[r2SCAN] YScNi4 (F-43m): V/N = 14.2 A^3/atom
[r²SCAN+rVV10] Bi₂GeSe₄ (R3̄m): V/N = 27.0 A^3/atom
[PET-OMat-S (machine-learned potential)] SnIn₂S (I4̄2d), +2.25% uniaxial strain along [110]: V/N = 32.6 A^3/atom
[OFR2] gallium(III) nitride: V/N = 11.5 A^3/atom; vs experimental value: volume 11.52 Å³/atom (diffraction)
[r²SCAN+D4] GeAs₄Te₇ (P3̄m1): V/N = 28.0 A^3/atom
[r2SCAN] Bi₂CaSO₃ (Cm): V/N = 21.3 A^3/atom
[r2SCAN] Pt₃PdBa₄ (Pmm2): V/N = 29.8 A^3/atom
[r2SCAN] Al₅Ni₂La (Immm): V/N = 17.0 A^3/atom
[PBEsol] MnP-type nickel monosilicide: V/N = 11.8 A^3/atom; vs experimental value: volume 12.09 Å³/atom (diffraction)
[optB86b-vdW] rock-salt hafnium monocarbide (Fm3̄m): V/N = 12.4 A^3/atom
[SevenNet-l3i5 (machine-learned potential)] Sc2S3 (Fddd), -0.8% uniaxial strain along [001]: V/N = 21.4 A^3/atom
[r²SCAN+rVV10] V₃RbSb₅ (P6/mmm): V/N = 26.4 A^3/atom
[r2SCAN] Ti2Co3Sn (P-3m1): V/N = 13.7 A^3/atom
[r²SCAN+D3(BJ)] ordered GaSe₀.₅S₀.₅ (R3m): V/N = 22.9 A^3/atom
[r2SCAN] Hf₃GeC (Cmcm): V/N = 16.7 A^3/atom
[PBEsol] SnPb₂MgSeS₃ (Pm): V/N = 23.8 A^3/atom
[r2SCAN] ZnPt₃V₂ (P4/mmm), +1.5% uniaxial strain along [001]: V/N = 14.2 A^3/atom
[r2SCAN] Zn₂AuRh (P4/mmm): V/N = 14.4 A^3/atom
[PET-OMat-S (machine-learned potential)] TiNi (P31m), at 2 GPa: V/N = 13.4 A^3/atom; vs experimental value: TiNi (P21/m) at ambient pressure: volume 13.64 Å³/atom (diffraction)
[HISS] ZrVNbSb (I4/mmm): V/N = 18.4 A^3/atom
[r2SCAN] Ga₂Ti₆N (P3̄m1): V/N = 14.8 A^3/atom
[PBEsol] MAX-phase GaMo₂C, +1.5% uniaxial strain along [11-20]: V/N = 13.1 A^3/atom
[PET-MAD-S 1.6 (machine-learned potential)] ordered KLi₂P₀.₅Sb₀.₅ (Pmm2): V/N = 24.2 A^3/atom
[r²SCAN+rVV10] Ga₂PSe (P3m1): V/N = 22.2 A^3/atom
[GAM] Ni₂CoPt₆Mg₃ (C2/m) (remark: doubtful: it relaxed to a cell whose proportions differ from the given one's by over 8%): V/N = 14.8 A^3/atom
[r²SCAN+rVV10] HfKSe₂F (P2₁/m): V/N = 24.5 A^3/atom
[PBEsol] AlIn₃N₃As (Cm): V/N = 16.5 A^3/atom
[r2SCAN] Co₃(C₄O₄)₂(OH)₂ (C2/m): V/N = 14.2 A^3/atom
[r2SCAN] ZnTc₄Hf₃ (P4/mmm): V/N = 16.5 A^3/atom
[PBEsol] ordered Si₀.₅Ge₀.₅ (P6̄m2), -0.5% biaxial strain in the (0001) plane: V/N = 21.1 A^3/atom
[PET-OMat-S (machine-learned potential)] Cd₂ZnC₃N₆ (C2/m): V/N = 12.8 A^3/atom
[HSE06] Sn₂AgTe₃ (Immm), +1% uniaxial strain along [010]: V/N = 29.1 A^3/atom